First-principles data

Compound; Symmetry; Case; Functional; Remark; Result; measured
Mn2Nb2O7; C2/m; (010) surface, ending in Mn over 2 O, from the bulk band edges; r²SCAN+U; -; VBM depth below vacuum 6.02 eV; -
Li2TeS3; #14; -; DFT-r2SCAN; -; r2SCAN-calculated gap in the absence of spin-orbit effects 1.37 eV; optical gap 1.95 eV (at an unstated temperature, from the optical absorption spectrum)
Cs2GeP2; #72; -1.2% biaxial strain in the (100) plane; HSEsol+SOC; -; V/N 32.7 Å^3/atom; -
YTiAsO; P4/nmm; -; DFT-r2SCAN; -; "ωp 3.26 eV; rms Fermi velocity ⟨v_F²⟩^(1/2) 3.94 ×10⁵ m/s; product of electrical resistivity ρ and carrier mean free path λ 18.5 ×10⁻¹⁶ Ω m²; min. plasma freq. 0.42 eV; highest plasma frequency ωp in any direction 3.98 eV; ρ × λ (best axis) 12.4 ×10⁻¹⁶ Ω m²"; -
Ag4Zn5Al2; #10; -; DFT-r2SCAN; -; "average QTAIM atomic volume of Ag 18.9 Å³; average QTAIM atomic volume of Zn 15.0 Å³; average QTAIM atomic volume of Al 12.1 Å³"; -
rhombohedral CsGeBr3; #160; -; r²SCAN+rVV10 and r²SCAN; signs depend on the cell's orientation; "piezo coefficient d15 -27.7 pC/N; piezo coefficient d22 1.3 pC/N; piezo coefficient d31 -3.2 pC/N; piezo coefficient d33 -28.7 pC/N"; -
AlGaAs2(100) [P-4m2] [zincblende (110)]/barium hydride bromide (101) [P4/nmm] stack; -; -; r²SCAN+rVV10; -; "ideal work of separation 0.73 J/m^2; minimum distance across the interface d_min 1.72 Å; interface dipole 1.49 eV"; -
Fd-3m La2Hf2O7(110) on Fm-3m Al(110); -; -; r²SCAN+rVV10; this method missed its lab check; "out-of-plane static dielectric constant of the film material (bulk value) 24.9; surface-normal component of the film material's bulk electronic dielectric tensor 4.33"; -
BaIr12B6; #166; -; DFT-r2SCAN; -; "average QTAIM atomic volume of Ba 21.8 Å³; average QTAIM atomic volume of Ir 15.7 Å³; average QTAIM atomic volume of B 6.6 Å³"; -
CrP2Se6; #146; -; r²SCAN+rVV10; -; "wavenumber shift per unit pressure of the highest-lying mode -5.6 cm-1/GPa; mode Grüneisen parameter γ of the highest optical phonon -0.22; γ_min for phonon modes with ω ≥ 50 cm-1 -0.22; bulk modulus 20 GPa"; -
Rb2K4Co2O5; #136; -; r²SCAN+rVV10; -; "calculated density 3.41 g/cm^3; signed distance to the hull of all other phases (positive above) -6 meV per atom; cohesive energy (E_coh) 3.65 eV per atom"; -
ZB GaAs; -; N_As–V_As pair; DFT-HSE06; N_As–v_As can rearrange into a lower defect; "spin magnetic moment in the +3 charge state 0 μB; spin magnetic moment in the +1 charge state 0 μB; spin magnetic moment in the -1 charge state 0 μB"; -
Ba2GaSnAs; #11; -; DFT-PBEsol; -; V/N 34.4 Å^3/atom; -
Cs4In3AlSi2P8; #23; -; r²SCAN+rVV10; -; "modulus of rigidity 18 GPa; E-modulus 44 GPa"; -
La4Pt3; #167; -; DFT-r2SCAN; -; "La 5d PDOS per atom integrated over occupied states 2.1; EF-referenced center of mass of the occupied La 5d partial DOS -2.48 eV; La 4f PDOS per atom integrated over occupied states 0.2; EF-referenced center of mass of the occupied La 4f partial DOS -2.59 eV; Pt 5d PDOS per atom integrated over occupied states 8.9; EF-referenced center of mass of the occupied Pt 5d partial DOS -3.59 eV"; -
ZrGeO4; #166; -; rigid-ion Morse (force field); -; V/N 10.1 Å^3/atom; ZrGeO4 (I41/a): volume 10.41 Å³/atom (diffraction)